First-principles data

Crystal	Space group	experimental value	Theory	Result
orthorhombic Sc3NiN (scandium nickel nitride)	#63	-	r²SCAN	net magnetization 0.075 T; spin polarization at the Fermi level 31 %
AgCuNi2F8	Cmmm	-	r2SCAN+U	net magnetization 0.16 T; spin polarization at the Fermi level 100 %
monoclinic MnFeTe4 (manganese iron telluride)	#10	-	r2SCAN+rVV10	net magnetization 0.41 T; spin polarization at the Fermi level 43 %
rhombohedral RaPuCl6 (radium plutonium chloride)	#148	-	r2SCAN+U	net magnetization 0.17 T
Fe5Pt4	I4/mmm	-	r²SCAN	net magnetization 1.58 T; spin polarization at the Fermi level -23 %
orthorhombic Gd3NiSi2 (gadolinium nickel silicide)	#62	net moment 3.6 μB/atom (by magnetisation measurements, on an annealed sample)	r²SCAN	net magnetization 1.93 T; spin polarization at the Fermi level 49 %
CsMgTiI6	C2	-	r2SCAN+U+rVV10	net magnetization 0.029 T
Ti4GeSe8	R-3m	-	r²SCAN	net magnetization 0.073 T; spin polarization at the Fermi level 73 %
tetragonal PaCuPO	#129	-	r²SCAN	net magnetization 0.17 T; spin polarization at the Fermi level 78 %
monoclinic Cr2ZrTe4 (chromium zirconium telluride)	#12	-	r2SCAN+rVV10	net magnetization 0.49 T; spin polarization at the Fermi level 67 %
trigonal Ba6Tc3O14 (barium technetium oxide)	#143	-	r²SCAN	net magnetization 0.14 T
tetragonal intermetallic Zr4FeCo3	#139	-	r²SCAN	net magnetization 0.29 T; spin polarization at the Fermi level 58 %